rhombohedral AgCuF6 (No. 148), +2.4% biaxial strain parallel to (11-20) by PBEsol => largest spin moment on one atom 0.570 μB, mean in-plane stress, positive in tension 1.903 GPa
rhombohedral La2NiVO6 (No. 148) by r²SCAN+rVV10 => largest spin moment on one atom 1.639 μB
monoclinic CuNiO2 (No. 12), -1% biaxial strain parallel to (001) by r²SCAN+rVV10 (remark: doubtful) => largest spin moment on one atom 1.542 μB, energy relative to the unstrained cell 1.780 meV/atom, mean in-plane stress, positive in tension -3.041 GPa
monoclinic Nb2MnTe4 (No. 12), all spins aligned parallel by PBEsol => largest spin moment on one atom 3.661 μB, density of states within about 0.4 eV of the Fermi level 0.584 states/eV per atom, spin polarisation near the Fermi level -4.69 %
cubic Ba2PoMnO6 (No. 225), neutral missing Po atom (VPo), 40-atom supercell by PBEsol (remark: not the ground state) => largest spin moment on one atom 2.449 μB
Th3P4-type Sm3S4, in the La3S4 lattice by TM => largest spin moment on one atom 5.194 μB
orthorhombic vanadium monotelluride (VTe) (No. 63) by r2SCAN => largest spin moment on one atom 2.287 μB
Cu2CoCrO4 (C2/m), -2.4% biaxial strain in the (001) plane by HISS => largest spin moment on one atom 2.560 μB, energy relative to the unstrained cell 13.09 meV/atom, mean in-plane stress, positive in tension -8.793 GPa
cubic HfVF6 (No. 225), in the HfNbF6 lattice by PBEsol => largest spin moment on one atom 2.397 μB
Cr2CdC (Cm), spins parallel by r2SCAN (remark: doubtful) => largest spin moment on one atom 1.642 μB
tetragonal VAg3 (No. 139) by r2SCAN (remark: not the ground state) => largest spin moment on one atom 2.866 μB
CrSeBr (P3m1), sheet, 3 layers by rVV10+SOC => largest spin moment on one atom 3.020 μB, largest orbital moment on one atom, in size 0.003 μB
FeNbF6 (Fm-3m), neutral Nb vacancy, 32-atom cell by PBEsol (remark: doubtful: the result may have an error that comes from the set-up or the analysis) => largest spin moment on one atom 3.588 μB
rhombohedral Sr3InCrO6 (No. 167) by vdW-DF2 (remark: not the ground state) => largest spin moment on one atom 2.631 μB
triclinic CuSnF6 (No. 2), under uniaxial strain of -1.5% in the [010] direction by r2SCAN => largest spin moment on one atom 0.818 μB, energy relative to the unstrained cell 0.267 meV/atom, uniaxial stress, positive in tension -0.455 GPa
triclinic copper metavanadate (CuV2O6) (No. 2), under uniaxial strain of +2% in the [001] direction by PBEsol => largest spin moment on one atom 0.565 μB, energy relative to the unstrained cell 0.883 meV/atom, uniaxial stress, positive in tension 1.095 GPa; vs experimental value: unstrained CuV2O6 (triclinic, P-1): ordered moment = 0.7 μB (for Cu, 0 K, powder neutron diffraction with NMR extrapolation)
hexagonal Cd2MnS3 (No. 186), +1% biaxial strain parallel to (11-20) by WC (remark: not the ground state) => largest spin moment on one atom 4.546 μB
triclinic MnCr2Te4 (No. 2) by HSEsol => largest spin moment on one atom 4.517 μB
orthorhombic iron monoboride (FeB) (No. 62), udud magnetic order by MS1 => largest spin moment on one atom 1.478 μB, energy relative to the parallel start -24.12 meV per Fe atom; vs experimental value: FeB (Pnma): ordered moment = 1.1 μB (for Fe, 4 K, magnetisation)
cubic Cs2PoAt6 (No. 225), substitutional Al impurity at the Po site (AlPo), site fraction 1/4 by DSH => largest spin moment on one atom 0.136 μB
hexagonal La3NiInS7 (No. 173) by r²SCAN+rVV10 (remark: not the ground state) => largest spin moment on one atom 1.421 μB
triclinic LiMnPO5 (No. 2) by mBEEF => largest spin moment on one atom 2.633 μB
Mn3AsCl2Br (Pm), -1% biaxial strain in the (010) plane by HSE06 => largest spin moment on one atom 4.544 μB
monoclinic strontium copper tungstate (Sr2CuWO6) (No. 12) by r2SCAN => largest spin moment on one atom 0.694 μB; vs experimental value: Sr2CuWO6 (I4/m): ordered moment = 0.57 μB (for Cu, at 3 K, by neutron diffraction, on a powder)